First-principles data

formula, symmetry, system, theory, remark, formation energy [eV per atom], measured
GaCl3, C2/m, -, BEEF-vdW, -, -1.25, "formation enthalpy = -1.36 eV/atom (298 K, thermochemical tables)"
Hf₂EuN₃, "P3̄m1, trigonal", -, r2SCAN, -, -1.83, -
Al₂ZrB₆, "P6/mmm, hexagonal", -, r2SCAN, -, -0.30, -
AuBiO₂, "P2₁/m, monoclinic", -, HSE06, -, -0.67, -
TiV2Al3, Cmmm, -, r2SCAN, -, -0.37, -
LiZrPdIn, F-43m, -, PBEsol, -, -0.61, -
KHIF, "Cm, monoclinic", -, r2SCAN+rVV10, -, -1.68, -
GaNb₂Cl₆, "C2/m, monoclinic", -, r2SCAN+rVV10, -, -1.36, -
AgInCu, "P2₁/m, monoclinic", -, optB86b-vdW, doubtful: it includes the strain energy of another functional's geometry, 0.04, -
Cu₃Pd₇, "C2/m, monoclinic", -, r2SCAN, -, -0.07, -
Cm₂Sn₂O₇, "Fd3̄m, cubic", -, r2SCAN, -, -2.71, -
TiY₂S₅, "Pnma, orthorhombic", treated as non-magnetic, r2SCAN+rVV10, -, -2.06, -
ordered SnS₀.₅Se₁.₅, "Pmn2₁, orthorhombic", -, r2SCAN+D3(BJ), -, -0.48, -
AuFrCl₄, "C2/c, monoclinic", -, r2SCAN+rVV10, -, -1.19, -
V₂PuCaO₈, "I4̄m2, tetragonal", -, r2SCAN+U, -, -2.95, -
Ag₃Rb₂CsSb₂, "R3̄m, rhombohedral", -, PET-MAD-S 1.6 (machine-learned potential), -, -0.43, -
Sc2SiSe, P4/mmm, -, PET-OMat-S (machine-learned potential), -, -1.15, -
Cu₂KCs₃Cl₆, "P3̄m1, trigonal", -, r2SCAN+rVV10, -, -1.67, -
Mg3Lu4Al, P4/mmm, -, MS-B86bl, -, -0.13, -
AgPt₄Y₂Ge₃, "P4̄m2, tetragonal", -, r2SCAN, -, -0.83, -
Sc0.233Y0.767S, Fm-3m, random alloy, r2SCAN, -, -2.21, -
C₁₇H₁₆O₃, "Pc, monoclinic", -, r2SCAN+rVV10, -, -0.17, -
PuKGeO₅, "C2/c, monoclinic", -, r2SCAN, -, -2.42, -
Al₂Y₅, "Ibam, orthorhombic", -, r2SCAN, -, -0.22, -